Simulation summary

formula; symmetry; case; theory; remark; result; measured
Al3Ga5Sb4As4; Amm2; -; B1WC; -; computed lowest direct band-gap energy E_dir 0.928 eV; -
Be2CdZnTe4; P3m1; -; r2SCAN+D3(BJ); -; computed lowest direct band-gap energy E_dir 1.959 eV; -
PbNiLuLi; F-43m; +1.5% (001) biaxial strain, out-of-plane dimension fixed; PBE0-1/3; -; computed lowest direct band-gap energy E_dir 1.440 eV; -
β-TaNO; P21/c; -; DFT-HSE06; -; computed lowest direct band-gap energy E_dir 3.331 eV; smallest direct gap 2.67 eV (powder, optical)
WS2; P6_3/mmc; at the lattice parameters of WSe2; evGW@r2SCAN; -; computed lowest direct band-gap energy E_dir 2.010 eV; WS2 (P63/mmc): smallest direct gap 1.97 eV (roughly, as the A exciton's energy, at an unstated temperature, by spectroscopic ellipsometry, on exfoliated multilayer flakes)
WMoS6; P4/n; -; DFT-r2SCAN; doubtful: it relaxed to a cell whose proportions differ from the given one's by over 8%; computed lowest direct band-gap energy E_dir 1.182 eV; -
PbCl2; P21/m; +0.5% biaxial strain in the (100) plane; rMGGAC; -; computed lowest direct band-gap energy E_dir 4.413 eV; PbCl2 (Pnma): band gap 4.86 eV (probably a direct gap, at an unstated temperature, from optical spectra, on microcrystals embedded in NaCl)
wurtzite CdS; -; wurtzite input cell; GW (G₀W₀@PBE); -; computed lowest direct band-gap energy E_dir 1.963 eV; band gap 2.5 eV (wurtzite, bulk)
TlAgGeBr6; P312; -; AM05; -; computed lowest direct band-gap energy E_dir 0.454 eV; -
CsHS; P2_1/m; -; evGW0@r2SCAN; -; computed lowest direct band-gap energy E_dir 5.912 eV; -
Mg2Zn4Se4TeS; Cm; -; DFT-HSE06; -; "computed lowest direct band-gap energy E_dir 2.579 eV; hole effective mass mh* harmonically averaged over directions 0.392 m_0"; -
Li2GeF6; P-31m; at the lattice parameters of Li2PbF6; RS-DDH; -; computed lowest direct band-gap energy E_dir 11.45 eV; -
GeSiC2; P-6m2; ε_[1-100] = +1%, uniaxial; r2SCAN+rVV10; -; computed lowest direct band-gap energy E_dir 1.865 eV; -
BiTaGa2O8; Cmmm; at the lattice parameters of Ga2TaSbO8; DFT-HSE06; -; computed lowest direct band-gap energy E_dir 2.165 eV; -
SnPbS2; P2_1/c; isolated sheet, 2 monolayers; DFT-HSE06; -; computed lowest direct band-gap energy E_dir 1.978 eV; -
Ge2SSe3; Cm; biaxial ε∥ = -3.6%, (001) plane; r2SCANh; -; computed lowest direct band-gap energy E_dir 1.935 eV; -
B4N2PAs; P3m1; sheared by +1.5% between the [11-20] and [0001] axes; DFT-HSE06; doubtful; computed lowest direct band-gap energy E_dir 0.598 eV; -
HfZrS4; C2/m; -4.5% uniaxial strain along [010], other dimensions held; HSE12s; -; computed lowest direct band-gap energy E_dir 1.300 eV; -
AuLa2LiO2Se2; P-4m2; -; DFT-HSE06; -; "computed lowest direct band-gap energy E_dir 2.163 eV; hole effective mass mh* harmonically averaged over directions 0.541 m_0"; -
Ga2Al4P3Sb3; P-4m2; -2.4% biaxial strain in the (001) plane; PBEsol+D3; -; computed lowest direct band-gap energy E_dir 0.488 eV; -
normal spinel Al2MgO4; -; ε_[111] = +1.2%, uniaxial; RS-DDH; -; computed lowest direct band-gap energy E_dir 8.668 eV; -
Al3GaN4; P-4m2; biaxial ε∥ = +1%, (100) plane; EV93; -; computed lowest direct band-gap energy E_dir 3.461 eV; Al3GaN4 (alloy, P63mc): band gap 5.2 eV (film, doped, 295 K, photoluminescence)
ZnHgCdSe3; P3m1; at the lattice parameters of CdHgZnS3; DFT-HSE06; -; computed lowest direct band-gap energy E_dir 1.000 eV; -
PbSnZn2Mg2O8; C2/m; -; AM05; -; computed lowest direct band-gap energy E_dir 1.483 eV; -